tetragonal Al2NP in P-4m2, no. 115; HSE06; calculated energy band gap 0.00 eV
monoclinic hafnium titanate in P2/c, no. 13; r2SCAN; bulk elastic modulus 154 GPa; vs measured: HfTiO4 (columbite-type (alpha-PbO2), disordered cations, Pbcn): bulk modulus = 147 GPa (ceramic, 300 K, high-pressure x-ray diffraction)
tetragonal InKSe2 in I4/mcm, no. 140; PBEsol; volume per atom 27.8 Å^3/atom; vs measured: InKSe2 (C2/c): volume = 31.17 Å³/atom (diffraction)
rock-salt zirconium mononitride; r2SCAN; electron-phonon interaction constant lambda 0.853; 300 K electron mean free path 4.731 nm; vs measured: electron–phonon coupling constant = 0.6266 (by McMillan's formula)
trigonal SSb2Tl2 in P31m, no. 157; r2SCAN+rVV10 (remark: without LO-TO splitting); top zone-centre optical mode 200 1/cm
triclinic Cl5In2NO2 in P1, no. 1; rev-vdW-DF2; volume per atom 23.2 Å^3/atom
rhombohedral Cl2Mn9O8 in R-3m, no. 166; r2SCAN; volume per atom 12.3 Å^3/atom
Hg(IO3)2 in P21; r2SCAN; hydrostatic piezoelectric coefficient d_h 62.6 pC/N; lowest principal piezoelectric d coefficient (E ∥ polar axis) -18.3 pC/N; maximum shear-mode piezoelectric charge coefficient 79.4 pC/N; maximum thickness-shear electromechanical coupling coefficient k² 31.7 %
trigonal lithium fluorosilicate in P-31m, no. 162; an optimally tuned hybrid; calculated energy band gap 14.93 eV
monoclinic Se4TeTl2 in C2/m, no. 12; r2SCAN+rVV10; magnetic moment per atom 0.00 Bohr magnetons per atom
LuCo3 in R-3m; r2SCAN; calculated density 10.42 g/cm³; crystal binding energy relative to isolated atoms 4.79 eV per atom
alpha-cristobalite SiO2 in P41212, (001) surface, 8.6 Å film; PBEsol; calculated energy band gap 3.67 eV; vs measured: bulk SiO2 (phase not stated): band gap = 9.1 eV (298 K)